{"formula": "GaBP2", "sg": "P-4m2", "case": "under an applied pressure of 3 GPa", "xc": "PBEsol0", "calculated smallest direct gap [eV]": 2.035}
{"formula": "NaCl-type RbI", "case": "under an applied pressure of 4 GPa", "xc": "GLLB-SC", "calculated smallest direct gap [eV]": 7.554, "observed": "RbI (NaCl structure, Fm-3m) at ambient pressure: band gap = 6.15 eV"}
{"formula": "Bi2BrI5", "sg": "Cm", "xc": "HSEsol", "calculated smallest direct gap [eV]": 2.815}
{"formula": "cubic SrF2", "sg": "Fm-3m", "case": "+1.5% equibiaxial strain in (110)", "xc": "HSE06@PBE", "calculated smallest direct gap [eV]": 9.050}
{"formula": "3C-SiC", "sg": "F-43m", "case": "+2% equibiaxial strain in (110)", "xc": "GW (G₀W₀@PBEsol)", "calculated smallest direct gap [eV]": 5.280, "observed": "unstrained SiC (cubic, F-43m): smallest direct gap = 6.0 eV (300 K)"}
{"formula": "In3BN4", "sg": "R-3m", "xc": "PBEsol", "calculated smallest direct gap [eV]": 0.536}
{"formula": "CdF2 (cadmium fluoride)", "sg": "P42/mnm", "xc": "HSE06", "calculated smallest direct gap [eV]": 4.971, "observed": "CdF2 (Fm-3m): smallest direct gap = 8.7 eV"}
{"formula": "CdCl2 (cadmium chloride)", "sg": "R-3m", "case": "+4.5% equibiaxial strain in (0001)", "xc": "PBE+D3(BJ)", "calculated smallest direct gap [eV]": 3.084, "observed": "unstrained CdCl2 (R-3m): band gap = 6.4 eV (single crystal, near-normal-incidence reflectance)"}
{"formula": "matlockite-type BaFCl", "sg": "P4/nmm", "case": "under an applied pressure of 6 GPa", "xc": "PBEsol", "calculated smallest direct gap [eV]": 4.996}
{"formula": "half-Heusler LiZnAs", "sg": "F-43m", "xc": "HSE06+D3(BJ)", "calculated smallest direct gap [eV]": 1.602, "observed": "band gap = 1.51 eV"}
{"formula": "CaMg2Sb2 (calcium magnesium antimonide)", "sg": "P-3m1", "case": "under an applied pressure of 2 GPa", "xc": "GLLB-SC", "calculated smallest direct gap [eV]": 2.407}
{"formula": "Al3GaSb2As2", "sg": "Fmm2", "xc": "PBE", "calculated smallest direct gap [eV]": 0.488}
{"formula": "zinc-blende GaP", "sg": "F-43m", "xc": "HSEsol", "calculated smallest direct gap [eV]": 2.457, "observed": "smallest direct gap = 2.78 eV (298 K, at zone centre)"}
{"formula": "MgAl2O4 spinel", "sg": "Fd-3m", "case": "under an applied pressure of 1.5 GPa", "xc": "WC", "calculated smallest direct gap [eV]": 5.312}
{"formula": "MgCd3S2Se2", "sg": "Cm", "case": "-2% equibiaxial strain in (001)", "xc": "HSE06@PBE", "calculated smallest direct gap [eV]": 1.899}
{"formula": "wurtzite GaN", "sg": "P63mc", "xc": "PBE", "calculated smallest direct gap [eV]": 1.948, "observed": "band gap = 3.4 eV (hexagonal)"}
{"formula": "ScGaN2", "sg": "P-4m2", "case": "on the lattice of ScAlN2", "xc": "GW (G₀W₀@PBEsol)", "calculated smallest direct gap [eV]": 4.018}
{"formula": "2H-WTe2", "case": "freestanding sheet, 2-layer-thick film", "xc": "LDA", "calculated smallest direct gap [eV]": 1.036}
{"formula": "AlBP2", "sg": "P3m1", "case": "uniaxial strain ε = +3% along [1-100]", "xc": "HSE06", "calculated smallest direct gap [eV]": 1.737}
{"formula": "B1 BaTe", "case": "[001] axis strained by +1.5%, remaining dimensions unchanged", "xc": "PW91", "calculated smallest direct gap [eV]": 1.895}
{"formula": "BiSbSe2Te", "sg": "R3m", "case": "freestanding sheet, 2-layer-thick film", "xc": "HSE06@PBE", "calculated smallest direct gap [eV]": 1.128, "observed": "bulk BiSbSe2Te (tetradymite solid solution, R-3m): band gap = 0.3 eV (77 K, scanning tunneling spectroscopy)"}
{"formula": "tetragonal PtS", "case": "[001] axis strained by -2.25%, remaining dimensions unchanged", "xc": "LDA", "calculated smallest direct gap [eV]": 0.702, "observed": "unstrained PtS (P42/mmc): band gap = 1.4 eV (powder, diffuse reflectance)"}
{"formula": "Li2TaNbO6", "sg": "R-3", "case": "-1.5% biaxial strain in the (0001) plane", "xc": "optB88-vdW", "calculated smallest direct gap [eV]": 3.041}
{"formula": "CdZnTe2", "sg": "P-4m2", "xc": "PBE", "calculated smallest direct gap [eV]": 0.713}
{"formula": "HfSn2SiO8", "sg": "Pmmm", "xc": "rSCAN", "calculated smallest direct gap [eV]": 2.293}
{"formula": "MgAl2GeN4", "sg": "I-4", "case": "in the MgGa2GeN4 lattice", "xc": "HSE06@PBE", "calculated smallest direct gap [eV]": 4.012}
{"formula": "zinc-blende ZnS", "xc": "HSE06", "calculated smallest direct gap [eV]": 3.478, "observed": "band gap = 3.8 eV (zincblende, direct)"}
{"formula": "Au2S (gold sulfide)", "sg": "Pn-3m", "case": "under an applied pressure of 4 GPa", "xc": "GW (G₀W₀@LDA)", "calculated smallest direct gap [eV]": 2.507}
{"formula": "marcasite-type OsP2", "xc": "PBE0", "calculated smallest direct gap [eV]": 2.520}
{"formula": "NaCl-type BaS", "case": "-0.8% equibiaxial strain in (110)", "xc": "GW (G₀W₀@PBE)", "calculated smallest direct gap [eV]": 3.478, "observed": "unstrained BaS (NaCl type, Fm-3m): smallest direct gap = 3.94 eV (single crystal, 2 K, direct gap at X point)"}
{"formula": "MoSTe", "case": "freestanding sheet, bilayer, one layer rotated by 180°, S directly above Mo", "xc": "HSEsol", "calculated smallest direct gap [eV]": 0.844}
{"formula": "zinc-blende AlSb", "case": "uniaxial strain ε = +3% along [001]", "xc": "GW (G₀W₀@PBE)", "calculated smallest direct gap [eV]": 2.160, "observed": "unstrained AlSb (zincblende, F-43m): smallest direct gap = 2.3 eV (0 K, at zone centre)"}